Simulation summary

Zr₂LaF₁₁ in Ibam, free holes | HSE06 + spin-orbit coupling (remark: The holes are so heavy that they may hop rather than move in bands, which the calculation assumes) | maximum S²σ/τ at 300 K 5.5 ×10¹⁰ W/(m K² s) | maximum S²σ/τ at 600 K 6.7 ×10¹⁰ W/(m K² s) | maximum S²σ/τ at 900 K 6.9 ×10¹⁰ W/(m K² s)
Sr₂TeBr₂ in R3̄m, nanosheet, thickness of 3 layers | SevenNet-l3i5+D3(BJ) (machine-learned potential) | cleaving energy 0.2 J/m²
Au in Fm-3m, -0.75% uniaxial strain along [111] | HSE06 | V/N 18 Å^3/atom; vs measured: unstrained Au (Fm-3m): volume = 16.88 Å³/atom (293 K, diffraction)
Rh2Te in I4/mmm, spin-orbit: if heavy | the Boltzmann equation for a metal (on r2SCAN's electron-phonon coupling, with PBEsol's spin-orbit correction) | intrinsic (phonon-limited) resistivity ρe-ph at T = 300 K (r²SCAN plus SOC correction, if any) 12.84 μΩ cm | electrical resistivity due to phonon scattering at 300 K in the direction of highest conductivity (r²SCAN plus any spin-orbit coupling correction) 11.59 μΩ cm | r2SCAN electrical resistivity anisotropy ratio (max/min, including any SOC correction) 1.17 | electron MFP at 300 K (r²SCAN, incl. SOC correction if any) 18.6 nm | τ_Drude(300 K) 17.3 fs | r2SCAN resistivity of a square wire of width 8 nm at 300 K, including any spin-orbit correction 31.3 μΩ cm
AlCs₂H₅ in P4/mmm | LDA | V/N 18 Å^3/atom
SbO₅P in C2/c, free holes | r2SCAN + spin-orbit coupling | Seebeck coefficient S at T = 600 K and doping concentration 1e+18 cm⁻³ 820 uV/K | Seebeck coefficient S at T = 600 K and doping concentration 1e+19 cm⁻³ 622 uV/K | Seebeck coefficient S at T = 600 K and doping concentration 1e+20 cm⁻³ 424 uV/K | Seebeck coefficient S at T = 600 K and doping concentration 1e+21 cm⁻³ 229 uV/K
BaBiBSe4 in C2/m | r2SCAN+rVV10 | energy above the convex hull 29 meV per atom | E_coh 4.05 eV/atom | calculated density 5.70 g/cm3 | SOC-corrected formation energy -0.892 eV/atom
La8Rh5Pd in I-4 | r2SCAN | La 5d projected DOS at the Fermi level (states/eV per La atom) 0.68 | La 4f projected DOS at the Fermi level (states/eV per La atom) 0.066 | Rh 4d projected DOS at the Fermi level (states/eV per Rh atom) 0.18 | Pd 4d projected DOS at the Fermi level (states/eV per Pd atom) 0.077
LaZrTaIr2 in I-4m2 | r2SCAN | Fermi-level density of states 0.55 per eV per atom
PbPdF4 in I4/mcm | r2SCAN + spin-orbit coupling (remark: The undoped crystal's own electrons and holes change the coefficient by 10 μV/K or more up to 10¹⁹ per cm³ at 900 K, and the second set's often at heavier doping and lower temperature too. Those values, of which some even have their sign reversed, hang on the gap, and on giving electrons and holes the same relaxation time. r2SCAN usually makes a gap too narrow. HSE06 gives these bands a gap of 2.87 eV; The holes are so heavy that they may hop rather than move in bands, which the calculation assumes) | conductivity-to-relaxation-time ratio (undoped, a direction, 900 K) 0.0043 ×10¹⁸ per Ω m s | c-axis electrical conductivity per relaxation time σ/τ of the undoped material at 900 K 0.0081 ×10¹⁸ per Ω m s
PbZnCa in P6₃mc | HSE06 + spin-orbit coupling | intrinsic electrical conductivity divided by the relaxation time at 300 K 65 ×10¹⁸ per Ω m s | intrinsic electrical conductivity divided by the relaxation time at 600 K 68 ×10¹⁸ per Ω m s | intrinsic electrical conductivity divided by the relaxation time at 900 K 72 ×10¹⁸ per Ω m s
Cu₆SrP₂ in P4/mmm | r2SCAN | Sr 4d projected DOS at the Fermi level (states/eV per Sr atom) 0.17 | Cu 3d projected DOS at the Fermi level (states/eV per Cu atom) 0.11 | P 3p projected DOS at the Fermi level (states/eV per P atom) 0.36
Pm3̄n Nb₃Pt(110) with a P6̄m2 WN(0001) overlayer, lattice match 3 | r2SCAN+rVV10 | separation work 5.90 J/m² | minimum atom–atom distance between film and substrate 2.62 Å | ΔΦ (film relative to the substrate) 1.25 eV
Y₆C₂O₂N in C2/m | r2SCAN | formation energy from the elements -1.8 eV/atom
ZrHfCe₂N₄ in P2/m | r2SCAN | formation energy from the elements -1.9 eV/atom
Fm3̄m Ag(111) on top of I4/mmm SrO₂(001) | r2SCAN+rVV10 with HSE06 band edges (remark: this method failed a lab check: a barrier's change between two metals on one substrate) | electron Schottky barrier 3.38 eV | hole Schottky barrier 1.33 eV
(100)-oriented Sc₂LaO₄ surface in Cmcm | r2SCAN | E_vac − EF 2.6 eV
Hf2V3Co in R-3m, neutral Hf-on-V antisite, 24-atom cell, from the pure elements | PBEsol | ΔEf 0.8 eV
GaSrSbO in P6₃mc | HSE06 + spin-orbit coupling | conductivity-to-relaxation-time ratio (undoped, a direction, 900 K) 0.0018 ×10¹⁸ per Ω m s | c-axis electrical conductivity per relaxation time σ/τ of the undoped material at 900 K 6.4e-05 ×10¹⁸ per Ω m s
Sn₂HfS₆ in R3̄, at a pressure of 2 GPa | r2SCAN+D3(BJ) | lowest optical-branch frequency at the BZ center (negative for an imaginary mode) 36.07 cm-1
CuAg₂AsO₄ in P1 | r2SCAN | second-order elastic constant C24 -3.4 GPa | second-order elastic constant C25 -15.4 GPa | second-order elastic constant C26 -2.7 GPa | second-order elastic constant C34 -10.5 GPa | second-order elastic constant C35 -14.5 GPa | second-order elastic constant C36 8.8 GPa
(0001)-oriented Pb₃Zr₅S surface in P6₃/mcm, a half-occupied layer of Zr₂S termination above Zr₃Pb₃ | r2SCAN | outward relaxation of surface Zr atoms relative to the slab center -0.28 Å | outward relaxation of surface S atoms relative to the slab center -0.04 Å
Zn₂Cu₂La₂CaSi₄ in Immm | r2SCAN | average imaginary part of the interband relative permittivity (800–2500 nm) 25
Ga₃RbP₆O₂₀ in C222₁ | r2SCAN shifted to the HSE06 gap | refractive index na at 589 nm 1.59 | n (E ∥ b, λ = 589 nm) 1.58 | index of refraction along c at a wavelength of 589 nm 1.58
Rh₂NbTa in P4/mmm | r2SCAN | L* value 83 | CIELAB a* -3 | b* (CIELAB color) 2 | colour coordinate C* (CIELAB) 3
PbZnCu₂S₄ in I4̄2m | PET-OMat-S (machine-learned potential) (remark: without LO-TO splitting) | highest optical phonon frequency at Γ 298 cm-1
La7TcBr12 in R-3 | r2SCAN+rVV10 | electron DOS mass mde 2.1 m₀ | effective density of states in the conduction band at 300 K 7.4e+19 cm⁻³ | energy distance to the next-lowest conduction band with the same spin orientation 0.10 eV | effective mass (holes) 0.64 m₀ | hole DOS effective mass 2.6 m₀ | effective DOS Nv (T = 300 K) 1.1e+20 cm⁻³
MoMn₃ in Immm | r2SCAN (remark: doubtful) | mean density of states in a window of roughly ±0.2 eV centred on EF 0.628 states/eV per atom | mean Fermi speed 3.198 10⁵ m/s | spin polarization around the Fermi energy -26.27 % | maximum site-projected spin moment 3.404 μB
IrMg₆ in Cmcm | r2SCAN | real relative permittivity (n² − k²) at 633 nm -12 | imaginary part of the dielectric constant at a wavelength of 633 nm 17
(101)-oriented gadolinium orthoniobate surface in I4₁/a, GdO termination above O | r2SCAN | outward relaxation of surface Gd atoms relative to the slab center -0.27 Å | outward relaxation of surface O atoms relative to the slab center 0.10 Å
Ga₅N₄Sb in Imm2, using the Ga₅N₄As cell parameters | PBEsol | lowest optical-branch frequency at the BZ center (negative for an imaginary mode) 62.72 cm-1
HfZrRuNi in P4mm | PBEsol | mean density of states in a window of roughly ±0.2 eV centred on EF 0.762 states/eV per atom | mean Fermi speed 3.741 10⁵ m/s